1. SrCa$_2$Au$_4$ (space group #71): r²SCAN permittivity at 633 nm (ε1) -5.0, permittivity at 633 nm (ε2) 14
2. AlCu3 (space group R-3m): WC density of states within about 0.4 eV of the Fermi level 0.297 states/eV per atom
3. Zn$_7$P$_{10}$ (space group #43), at 300 K: r²SCAN cubic forces at classical thermal displacements percent of harmonic 18, four phonon percent of heat carrying phonons scattering 21, tunnelling percent of conductivity 27
4. CsNaLiSb (space group #11): r2SCAN+rVV10 distance to the next valence band 0.19 eV
5. Si$_{0.42}$Nb$_{0.32}$Ge$_{0.26}$O$_{2.16}$ glass: r2SCAN+rVV10 (remark: a learned potential made the glass; the cells have voids) Cahill-Pohl minimum thermal conductivity at 300 K 0.81 W/(m K), Cahill-Pohl minimum thermal conductivity at high temperature 0.88 W/(m K), longitudinal speed of sound 4.53 km/s, transverse speed of sound 2.67 km/s
6. silver orthoborate (Ag$_3$BO$_3$) (space group #194): r2SCAN+rVV10 volume 13.6 Å³ per atom [expt.: Ag3BO3 (R32): volume 13.59 Å³/atom (diffraction)]
7. Nb$_3$C$_2$ (space group #167): r²SCAN states at the Fermi level 0.55 per eV per atom
8. ruthenium(IV) oxide (RuO$_2$) (space group #136): MACE-MPA-0 (machine-learned potential) bulk modulus 227 GPa [expt.: bulk modulus 270 GPa (rutile, isothermal)]
9. BaLaCuO$_4$ (space group #107), neutral oxygen vacancy (next to 1 Cu and 1 La), 35-atom cell, from the pure elements: SOGGA (remark: doubtful: it includes the strain energy of another functional's geometry) formation energy 1.87 eV
10. PtSn$_4$/Si(110) contact: r2SCAN with HSE06 band edges (remark: this method failed its lab check) electron barrier 0.76 eV, hole barrier 0.36 eV
11. magnesium metaborate (MgB$_2$O$_4$) (space group #60), (101)-oriented surface: r2SCAN+rVV10 surface energy 0.72 J/m²
12. Sc3Au4In (space group P4/mmm): r²SCAN volume 19.3 Å³ per atom
13. Fe5Pb (space group P4/mmm), spins ferromagnetic: PBEsol+SOC density of states within about 0.4 eV of the Fermi level 0.891 states/eV per atom, largest spin moment on one atom 2.555 μB, largest orbital moment on one atom, in size 0.085 μB
14. Na$_3$Cr$_3$TaS$_8$ (space group #12): r²SCAN nearest neighbours (Cr–S) 2.40 Å, nearest neighbours (Ta–S) 2.41 Å, nearest neighbours (Na–S) 2.80 Å
15. Heusler Ni$_2$HfGa, (110)-oriented surface, no spin: r2SCAN+rVV10 surface energy 2.07 J/m²
16. HgAs$_2$ (space group #164), (11$\bar{2}$0)-oriented surface, 9.2 Å film: PET-OMAD-S+D3(BJ) (machine-learned potential) surface energy 0.70 J/m²
17. SrLaFeMoO$_6$ (space group #11): r2SCAN+U volume 12.6 Å³ per atom
18. Cr$_3$MnAl$_2$ (space group #99): r²SCAN interband ε2 (0.5 eV) 39, interband ε2 (0.75 eV) 22, interband ε2 (1 eV) 20, interband ε2 (1.25 eV) 25, interband ε2 (1.5 eV) 26, interband ε2 (2 eV) 22
19. NbCo2Ir (space group Cmcm): r²SCAN computed band gap 0.00 eV
20. InAl$_4$PAs$_4$ (space group #44): MACE-MPA-0 (machine-learned potential) lowest optical phonon at the zone centre (negative if imaginary) 55.61 cm⁻¹
21. Ba0.875Sr0.125Cu2O2 (space group I41/amd), random alloy: r²SCAN mixing energy 0.9 meV/atom, interaction parameter 0.039 eV per shared site, density 5.94 g/cm³, volume above Vegard's law 0.0 %
22. baghdadite (Ca$_3$ZrSi$_2$O$_9$), lanthanum-for-calcium substitution, site 4e at 0.12 0.17 0.09: r2SCAN with HSE06 band edges transition level above valence band (+1/0) 5.44 eV, transition level below conduction band (+1/0) 0.89 eV, transition level above valence band (0/-1) 5.70 eV, transition level below conduction band (0/-1) 0.63 eV, transition level above valence band (-1/-2) 6.13 eV, transition level below conduction band (-1/-2) 0.20 eV
23. KNaIn$_2$O$_4$ (space group #166), wavelength: 248, thickness: 2000, diameter: 50, bias: 3, gap: HSE06, bands: semilocal: AMSET (on r2SCAN's bands) mobility of electrons in the photodiode 127.2 cm²/(V s), mobility of holes in the photodiode 4.7 cm²/(V s)
24. CaEu2NbO6 (space group P21/c): r²SCAN field gradient Vzz (Ca) -1.10 ×10²¹ V/m², field gradient's asymmetry (Ca) 0.50, quadrupole coupling size (Ca) 1.08 MHz, highest NQR line (Ca) 0.226 MHz, field gradient Vzz (Nb) -2.59 ×10²¹ V/m², field gradient's asymmetry (Nb) 0.81